Computed values

r2SCAN and r2SCAN+rVV10 gives Br3CaRb (Pnma, #62) a high-frequency relative permittivity of 2.86, a lattice contribution to the permittivity ε_latt of 3.55, a refr. index of 1.69, a birefringence Δn of 0.006, a sub-bandgap reflectance of 0.066 and a clamped-ion polarisability of 15.6 Å³ per formula unit. HSE06 gives Cl6Cs2InLi (R-3m, #166) a high-frequency relative permittivity of 2.88, a refr. index of 1.70, a birefringence Δn of 0.006, a sub-bandgap reflectance of 0.067 and a clamped-ion polarisability of 25.1 Å³ per formula unit. HSE06 gives Mg3BN3 (P63/mmc) a high-frequency relative permittivity of 3.71, a refr. index of 1.93, a birefringence Δn of 0.213, a sub-bandgap reflectance of 0.100 and a clamped-ion polarisability of 9.81 Å³ per formula unit. r2SCAN gives Cu2AlBSe4 (I-4) a high-frequency relative permittivity of 7.82, a lattice contribution to the permittivity ε_latt of 1.65, a refr. index of 2.80, a birefringence Δn of 0.016, a sub-bandgap reflectance of 0.224 and a clamped-ion polarisability of 25.5 Å³ per formula unit. HSE06 predicts that C5H9DyN2O8 (C2221) has a high-frequency relative permittivity of 2.42, a refr. index of 1.55, a birefringence Δn of 0.068, a sub-bandgap reflectance of 0.047 and a clamped-ion polarisability of 19.5 Å³ per formula unit. HSE06, on the structure from r2SCAN gives Gd5O12Sc3 (P21/c, #14) a high-frequency relative permittivity of 4.18. r2SCAN predicts that Mg3N2 (Ia-3, #206) has a high-frequency relative permittivity of 4.88, a lattice contribution to the permittivity ε_latt of 4.85, a refr. index of 2.21, a birefringence Δn of 0.000, a sub-bandgap reflectance of 0.142 and a clamped-ion polarisability of 8.25 Å³ per formula unit. As measured, Mg3N2 (Ia-3) has a refractive index of 2.3 (film, at 886 nm, spectroscopic ellipsometry). r2SCAN predicts that LiVO3 (R3c) has a high-frequency relative permittivity of 5.46, a min. optical phonon freq. (Γ point) of 184 cm^-1 and a highest zone-centre phonon wavenumber with the longitudinal-optical (LO) correction of 930 cm^-1. HSE06 predicts that triclinic CuO4W (P-1, #2) has a high-frequency relative permittivity of 4.85, a refr. index of 2.20, a birefringence Δn of 0.264, a sub-bandgap reflectance of 0.141 and a clamped-ion polarisability of 8.96 Å³ per formula unit. Experimentally, it has an electronic permittivity of 4.5 (along c, fit to index dispersion from interference fringes). HSE06 gives B1 FRb a high-frequency relative permittivity of 1.97. As measured, it has an electronic permittivity of 1.93 (NaCl structure, 290 K). HSE06 predicts that rutile TiO2 (P42/mnm) has a high-frequency relative permittivity of 6.04, a refr. index of 2.46, a birefringence Δn of 0.207, a sub-bandgap reflectance of 0.178 and a clamped-ion polarisability of 4.67 Å³ per formula unit. In experiments on it, the electronic permittivity is 7.3 (rutile, square of refractive index), the refractive index is 2.616 (rutile, at 589 nm, lower of two principal indices) and the size of the birefringence is 0.287 (rutile, visible). r2SCAN and r2SCAN+rVV10 gives AsBaMgSbSr (Cmc21, #36) a high-frequency relative permittivity of 8.41, a lattice contribution to the permittivity ε_latt of 6.33, a refr. index of 2.90, a birefringence Δn of 0.092, a sub-bandgap reflectance of 0.237 and a clamped-ion polarisability of 28.2 Å³ per formula unit.